Simulation summary

monoclinic Hf2TiNbC4 (P2/m, monoclinic); r2SCAN meta-GGA; energy of formation -0.9 eV per atom
orthorhombic LaV3O6 (C222_1, orthorhombic); r2SCAN+U; energy of formation -2.8 eV per atom
tetragonal Fr2BrCl7 (I4/mmm, tetragonal); r2SCAN+rVV10; energy of formation -1.1 eV per atom
orthorhombic CaFe5Si3 (Cmcm, orthorhombic); r2SCAN meta-GGA; energy of formation -0.2 eV per atom
monoclinic Zr2CO2 (P2_1/m, monoclinic); r2SCAN+rVV10; energy of formation -2.6 eV per atom
cubic CdThF6 (Fm-3m, cubic); optB86b-vdW (remark: doubtful: it includes the strain energy of another functional's geometry); energy of formation -3.4 eV per atom
Li2RaSiSe4 (I-42m); GGA-PBEsol; energy of formation -1.2 eV per atom
monoclinic Sc4HfZr3 (C2/m, monoclinic); r2SCAN meta-GGA; energy of formation 0.1 eV per atom
tetragonal YOAt (P4/nmm, tetragonal); r2SCAN+rVV10; energy of formation -2.9 eV per atom
cubic V6AlSn (Pm-3, cubic), treated as non-magnetic; r2SCAN meta-GGA; energy of formation -0.1 eV per atom
monoclinic GaAl3As2PSb (Cm, monoclinic); DFT-LDA; energy of formation -0.4 eV per atom
FeAsP (Pmn21); r2SCAN meta-GGA; energy of formation -0.3 eV per atom
cubic VW (Fd-3m, cubic); r2SCAN meta-GGA; energy of formation -0.1 eV per atom
Fe2IrPt2 (Immm); r2SCAN meta-GGA; energy of formation -0.2 eV per atom
monoclinic RbKCdI4 (P2_1/m, monoclinic); r2SCAN+rVV10; energy of formation -1.3 eV per atom
layered α-LiAlO2; r2SCAN meta-GGA; energy of formation -3.0 eV per atom [measured: LiAlO2 (P41212): formation enthalpy -1190 kJ/mol (298 K, Kubaschewski's thermochemical tables)]
triclinic Mn5In3O12 (P1, triclinic); r2SCAN+U; energy of formation -1.9 eV per atom
tetragonal Na4Rh2As4F (P4/mnc, tetragonal); r2SCAN+rVV10; energy of formation -0.8 eV per atom
hexagonal CsLuAu2Sb2 (P6_3/mmc, hexagonal); GGA-PBEsol; energy of formation -0.7 eV per atom
monoclinic LiNiO2 (P2_1/c, monoclinic); r2SCAN meta-GGA; energy of formation -1.6 eV per atom [measured: LiNiO2 (R-3m): formation enthalpy -593.2 kJ/mol (powder, 298 K, high-temperature oxide melt drop solution calorimetry)]
tetragonal TiNi4PtAl2 (I4/mmm, tetragonal); r2SCAN meta-GGA; energy of formation -0.6 eV per atom
monoclinic TlInGa2I4 (P2/m, monoclinic); r2SCAN+rVV10; energy of formation -0.4 eV per atom
WSe1.767Te0.233 (P6_3/mmc, hexagonal), random solid solution; r2SCAN+rVV10; energy of formation -0.5 eV per atom
orthorhombic RbPaIrO6 (Imma, orthorhombic); r2SCAN meta-GGA; energy of formation -2.1 eV per atom
CaGeN2 (I-42d); r2SCAN meta-GGA; energy of formation -0.8 eV per atom
tetragonal CaNi2Sn2O7 (I4/mmm, tetragonal); HSE06 hybrid DFT (remark: not the ground state); energy of formation -1.7 eV per atom
In3Sc2P5 (R-3m); vdW-DF-cx (remark: doubtful: it includes the strain energy of another functional's geometry); energy of formation -0.6 eV per atom
trigonal Pt3Cu2Ag (P-3m1, trigonal); r2SCAN meta-GGA; energy of formation -0.1 eV per atom
tetragonal NaHS (P4/nmm, tetragonal); r2SCAN+D3(BJ); energy of formation -0.8 eV per atom [measured: NaHS (R-3m): formation enthalpy -238.9 kJ/mol (298.15 K)]
monoclinic AlMoO3(PO4) (P2_1/c, monoclinic); r2SCAN+rVV10; energy of formation -2.5 eV per atom
trigonal CaCd2AsSb (P3m1, trigonal); DFT-LDA (remark: doubtful: it includes the strain energy of another functional's geometry); energy of formation -0.5 eV per atom
orthorhombic Nb13W3 (Amm2, orthorhombic); r2SCAN meta-GGA; energy of formation 0.0 eV per atom